Computed values

compound, symmetry, system, observed, theory, remark, result
Ba2Rh3Ir, R-3m, -, -, r2SCAN, -, width of the hyperbolic range of photon energy 0.00 eV; chroma C* 13; lightness L* 81; redness a* -2; yellowness b* 12; least plasma energy over polarisations 3.72 eV
BN, Fmm2, "free-standing 2D crystal, 1L nanosheet", -, rev-vdW-DF2, -, cleavage energy 0.34 J/m²
L12 ScAl3, -, -, "shear modulus = 68.4 GPa (polycrystal, ultrasonic pulse echo), Young's modulus = 164.2 GPa (polycrystal, ultrasonic pulse echo)", PBEsol, -, density of states within about 0.2 eV of the Fermi level 0.313 states/eV per atom; mean Fermi velocity 7.582 10⁵ m/s; shear modulus (Hill average) 73.79 GPa; Young's modulus (Hill average) 174.7 GPa; elastic constant C11 186.0 GPa; elastic constant C12 44.90 GPa
Mn5O6, C2, -, -, r2SCAN, the magnetic order is undecided, largest atomic moment 3.82 μB; magnetisation 0.00 T; lead of parallel spins over the best other order -124.8 meV per magnetic atom
InGa2BO6, Pnma, -, -, r2SCAN, -, "holes' distance to the next band at their edge 0.00 eV; electrons' least distance to the next band, among the states near their edge 1.94 eV; holes' least distance to the next band, among the states near their edge 0.00 eV; distance from the electrons' edge to the other spin's 0.00 eV; distance from the holes' edge to the other spin's 0.00 eV"
ordered CsSn0.5Ge0.5I3, Cm, -, -, r2SCAN+rVV10, -, density 4.53 g/cm³; energy above competing phases 19 meV/atom; cohesive energy 2.76 eV/atom
NbSiC, P4/nmm, -, -, PET-MAD-S 1.6 (machine-learned potential), without LO-TO splitting, highest zone-center phonon frequency 813 cm⁻¹
Ba2B5O9Cl, C2, -, "Ba2B5O9Cl (Pnn2): optical gap = 6.56 eV (powder, 300 K, UV-vis-NIR diffuse reflectance)", G0W0 with spin-orbit coupling, -, theoretical band gap 7.91 eV
Te–Ga complex in a silicon layer with a thickness of 2 µm and a doping concentration of 1.2×10^15 cm^-3, -, -, -, "VASP (PBE, full mesh)", -, first level above the valence edge 0.878 eV; last level's depth under the conduction edge 0.276 eV; log10 of the dark current -20.3 A/cm²
Na2FeON, I212121, -, -, r2SCAN, -, density 3.46 g/cm³; energy above competing phases 118 meV/atom; cohesive energy 3.66 eV/atom
K4Au2Te, Cmmm, -, -, r2SCAN, -, density 4.25 g/cm³; cohesive energy 2.44 eV/atom
"beryllium-doped BP with a dopant concentration of 10^20.35 cm⁻³, annealed at 700 °C after growth at 1100 °C, an anion share of 0.5 and a hydrogen partial pressure of 10^−1 bar", -, -, -, VASP (PBEsol with hybrid band edges), -, log10 of the holes per cm³ 20.00; log10 of the solubility per cm³ 18.90; supersaturation 0.663 eV